First-principles data

Q: What does r2SCAN give for lead dichloride (space group #11) (+1.5% (100) biaxial strain, out-of-plane dimension fixed)?
A: The computed E_g is 3.84 eV.
As measured, unstrained PbCl2 (orthorhombic, Pnma) has a band gap of 4.86 eV (5 K, from n=1 and n=2 excitons, assumed hydrogenic, exciton series).

Task: estimate the PET-OMAD-S (machine-learned potential) result for barium diazenide (space group #139).
Answer: atomic volume 17.9 Å³/atom
In experiments on BaN2 (C2/c), the volume is 18.39 Å³/atom (295 K, diffraction).

Q: What does r²SCAN+rVV10 give for an orthorhombic LaScO3 (100)/tetragonal CuBSe2 (101) junction?
A: The interface separation energy is 1.15 J m⁻², the shortest interatomic distance across the interface is 1.33 Å and the interfacial dipole shift is -1.40 eV.

Task: estimate the r2SCAN result for Fe5Mn2V (space group #139).
Answer: ρλ product along the least favorable axis 20.5 ×10⁻¹⁶ Ω m² and spin polarization P of the electric current 17 %

Q: What does r²SCAN+rVV10 give for ordered InSb0.125As0.875 (space group #216)?
A: The reflectance trough wavelength is 420 nm and the dip reflectance is 35 %.

Task: estimate the r²SCAN+rVV10 result for glassy Ti0.68Bi0.32O1.84 (remark: a learned potential made the glass).
Answer: high-frequency relative permittivity (ε_∞) 5.52 and static permittivity ε_s 34.1

Q: What does r²SCAN+rVV10 shifted to the HSE06 gap give for C12H24Al2F12N24Zn3 (space group #148)?
A: The refractive index at 589 nm (E ⊥ c) is 1.58 and the c-axis refractive index at 589 nm is 1.68.

Q: What does r2SCAN give for Ba3O6Rh (space group #12)?
A: The net spin moment is 0.00 μB/atom.